* Au1 Bi1 S2 [R-3m, No. 166]: r²SCAN computed lowest direct bandgap 1.79 eV
* Ba1 Mn2 Sb2 [I4/mmm, No. 139]: GGA-PBE computed lowest direct bandgap 0.36 eV [measured: band gap 0.41 eV (tetragonal ThCr2Si2-type, four-probe electrical resistivity)]
* La2AuO2F3 [C2/m]: HSE computed lowest direct bandgap 4.89 eV, density 6.37 g/cm^3, energy above the lowest-energy combination of other phases 80 meV per atom
* Ca1 Fe2 O6 Pt1 [Pbca, No. 61]: r²SCAN computed lowest direct bandgap 1.64 eV
* Ce1 F6 Mg1 [P4_2/m, No. 84]: r2SCAN+U computed lowest direct bandgap 2.79 eV
* Cs1 F2 O2 P1 [Imma, No. 74]: HSE computed lowest direct bandgap 6.87 eV, density 3.19 g/cm^3, energy above the lowest-energy combination of other phases 14 meV per atom
* Lu5 Na1 S8 [C2/m, No. 12]: HSE computed lowest direct bandgap 2.36 eV
* K1 Nb1 Te4 Tl2 [I-42m, No. 121]: HSE computed lowest direct bandgap 1.85 eV